Q: What does r2SCAN meta-GGA give for Sr2Cu2O5 (No. 47)?
A: The cell volume per atom is 12 Å³/atom.

Task: estimate the r2SCAN meta-GGA result for ordered Cs0.8Rb0.2F (No. 87).
Answer: cell volume per atom 26 Å³/atom

Task: estimate the r²SCAN+rVV10 result for Mg2Pt (No. 225).
Answer: cell volume per atom 20 Å³/atom

Task: estimate the r²SCAN+U result for KCoAsO4 (No. 173).
Answer: cell volume per atom 16 Å³/atom

Task: estimate the PET-OMat-S (machine-learned potential) result for LaGa2 (P6/mmm).
Answer: cell volume per atom 24 Å³/atom
In the lab, it shows a volume of 23.79 Å³/atom (diffraction).

Q: What does r2SCAN meta-GGA give for Nb9Se (No. 12) (non-spin-polarized)?
A: The cell volume per atom is 18 Å³/atom.

Q: What does r²SCAN+rVV10 give for RbCuTiTe3 (No. 11)?
A: The cell volume per atom is 29 Å³/atom.

Task: estimate the DFT (PBE) result for ordered In0.5Ga0.5YN2 (No. 111) (under biaxial strain of +1.5% in the (100) plane).
Answer: cell volume per atom 16 Å³/atom

Task: estimate the r2SCAN meta-GGA result for MoTiC2 (No. 166).
Answer: cell volume per atom 10 Å³/atom

Q: What does DFT (PBE) give for ordered SmSI0.5Br0.5 (No. 7)?
A: The cell volume per atom is 29 Å³/atom.

Q: What does DFT (PBEsol) give for RuB2-type osmium diboride (under biaxial strain of +2.4% in the (010) plane)?
A: The cell volume per atom is 9 Å³/atom.
Experiment gives unstrained OsB2 (Pmmn) a volume of 9.14 Å³/atom (diffraction).

Q: What does HSE06 hybrid DFT give for K2BaSbH (No. 123)?
A: The cell volume per atom is 32 Å³/atom.